Co2InTe3 (space group I-4m2, #119) by r2SCAN meta-GGA → net moment 0.00 μB per atom
In2Ni (space group I4/mcm) by MACE-MPA-0 (machine-learned potential) → lowest optical phonon at the zone centre (negative if imaginary) 82.09 cm⁻¹
LiMnAs (space group P4/nmm, #129) by r2SCAN meta-GGA → largest atomic moment 3.80 μB, magnetisation 0.00 T, lead of parallel spins over the best other order -492.7 meV per magnetic atom [observed: ordered moment 3.72 μB (for Mn, at 1.6 K, by neutron diffraction, on a powder)]
Cs2AgYCl6 (space group Fm-3m, #225), constrained to the Cs2AgSbCl6 lattice by PBE0@PBE → theoretical smallest direct gap 6.784 eV
InBr (indium(I) bromide) (space group I41/amd, #141) by HSE06 hybrid DFT → theoretical least direct gap 1.63 eV [observed: InBr (Cmcm): smallest direct gap 2.33 eV (2 K, polarised reflection)]
GaAl2PSb2 (space group Cm, #8) by DFT-LDA → volume 25.1 Å³ per atom
KAlO2 (potassium aluminate) (space group Ima2, #46) by r2SCAN meta-GGA → theoretical band gap 4.60 eV
Bi2Ge2SbTe5 (space group R-3m) by r2SCAN+D4 → density 7.03 g/cm³, energy above competing phases 43 meV/atom, states at Fermi level 0.01 per eV per atom
SnGe2SiO8 (space group Pmmm, #47), biaxial ε∥ = +0.75%, (001) plane by DFT (PBE) → theoretical smallest direct gap 1.175 eV
NaAg(NO2)2 (silver sodium nitrite) (space group Cm, #8), gap: HSE06, wavelength: 589, thickness: 500 by an independent-particle absorption spectrum (r2SCAN, shifted to HSE06's gap) → theoretical height of the onset of absorption above the band gap 0.03 eV, spread of the onset of absorption between polarisations 0.02 eV, absorption coefficient at 589 nm 0.00 per μm, limiting solar efficiency of a film 500 nm thick 1.3 %, refractive index at 589 nm 1.79, birefringence at 589 nm 0.510
Zr2Ag (space group I4/mmm, #139), biaxial ε∥ = +0.75%, (001) plane by DFT (PBEsol) → resistivity times mean free path, ρλ (in the basal plane) 16.11 10⁻¹⁶ Ω m², resistivity times mean free path, ρλ (along c) 13.46 10⁻¹⁶ Ω m², energy relative to the unstrained cell 0.325 meV/atom, mean in-plane stress, positive in tension 0.545 GPa
TaFeB4 (space group Cmmm, #65) by r2SCAN meta-GGA → volume 8.2 Å³ per atom
Ru2RhPt (space group P4mm, #99) by PET-MAD-S 1.6 (machine-learned potential) (remark: without LO-TO splitting) → top optical phonon 216 cm⁻¹
Tl2MnF6 (space group F-43m, #216), transition: Néel by r2SCAN+U linear response → mean-field Néel temperature by linear response 67 K, Curie-Weiss temperature by linear response -188 K
CaPd6Sn (space group P4/mmm, #123) by a learned potential, on slabs that it relaxed and DFT didn't → mean surface energy of the equilibrium shape, from slabs that a learned potential relaxed and DFT didn't 1.58 J/m², share of the equilibrium shape on its main form of face, from slabs that a learned potential relaxed and DFT didn't 57 %, flatness of the equilibrium shape, from slabs that a learned potential relaxed and DFT didn't 1.02, elongation of the equilibrium shape, from slabs that a learned potential relaxed and DFT didn't 1, sphericity of the equilibrium shape, from slabs that a learned potential relaxed and DFT didn't 0.94
ZnTe (space group F-43m) by DFT (PBEsol) → longitudinal speed of sound in a polycrystal 3.811 km/s, transverse speed of sound in a polycrystal 2.059 km/s, elastic Debye temperature 225.4 K [observed: longitudinal speed of sound 3.8 km/s (298 K), Debye temperature 223 K]
Mn4Co8Sb3As (space group Pm-3m, #221) by r2SCAN meta-GGA → density 9.07 g/cm³, energy above competing phases 22 meV/atom, cohesive energy 3.99 eV/atom, states at Fermi level 0.21 per eV per atom
AsAlNSb (space group R3m, #160), constrained to the InAlNSb lattice by DFT (PBEsol) → density of states within about 0.2 eV of the Fermi level 0.437 states/eV per atom, Drude plasma energy (mean over directions) 4.874 eV, Drude plasma energy (in the basal plane) 4.740 eV, Drude plasma energy (along c) 5.131 eV, resistivity times mean free path, ρλ (mean over directions) 14.35 10⁻¹⁶ Ω m², resistivity times mean free path, ρλ (in the basal plane) 14.92 10⁻¹⁶ Ω m²
La2MgSb4 (space group P-4m2) by r2SCAN meta-GGA → density 6.04 g/cm³, energy above competing phases 27 meV/atom, cohesive energy 3.81 eV/atom, states at Fermi level 0.21 per eV per atom
TiMo3 (space group Cmmm, #65) by r2SCAN meta-GGA → Poisson's ratio (Hill average) 0.312, longitudinal speed of sound in a polycrystal 6.314 km/s, transverse speed of sound in a polycrystal 3.298 km/s, elastic Debye temperature 438.5 K
WOs2B6 (space group P63/mmc, #194) by DFT (PBE) → density 12.54 g/cm³, energy above competing phases -11 meV/atom, cohesive energy 7.24 eV/atom, states at Fermi level 0.25 per eV per atom
HgPtF4 (space group I4/mcm, #140) by HSE06, on r2SCAN's cells → slope of the HSE06 band gap with pressure 60 meV per GPa, HSE06 gap's slope with the logarithm of the volume -5.46 eV
V2O5 (vanadium pentoxide) (space group C2/m, #12) by DD-r2SCANH → theoretical band gap 4.18 eV [observed: V2O5 (Pmmn): band gap 2.24 eV (single crystal)]
Zr4BeP (space group I422, #97) by r2SCAN meta-GGA → density 6.10 g/cm³, cohesive energy 5.69 eV/atom, states at Fermi level 0.89 per eV per atom
B2 PtAl (space group Pm-3m, #221) by r2SCAN, from the optical spectrum → plasma energy of the free electrons 8.22 eV
Hf2ZrTiN4 (space group P4mm, #99) by DFT (PBEsol) → volume 11.1 Å³ per atom
CsCuSe4 (space group P21, #4) by r2SCAN meta-GGA → electronic permittivity by r2SCAN 6.41
scheelite-type RbRuO4 by r2SCAN+rVV10 → largest atomic moment 0.37 μB, magnetisation 0.00 T
rock-salt zirconium nitride by MACE-MPA-0 (machine-learned potential) (remark: without LO-TO splitting) → top optical phonon 413 cm⁻¹
NbSTe (space group R3m, #160), free-standing 2D crystal, 1 monolayer by PET-OMat-S (machine-learned potential) (remark: doubtful: it includes the strain energy of another functional's geometry) → energy of formation -0.73 eV per atom
K4Ag(CO3)2F2 (space group Cmce, #64) by r2SCAN meta-GGA → density 3.00 g/cm³, energy above competing phases 61 meV/atom, cohesive energy 4.51 eV/atom, states at Fermi level 0.62 per eV per atom
Zr2Nb3Al (space group R-3m, #166) by r2SCAN meta-GGA → largest atomic moment 0.31 μB, magnetisation 0.10 T, size of the spin polarisation at Fermi level 2 %, lead of parallel spins over the best other order 5.4 meV per magnetic atom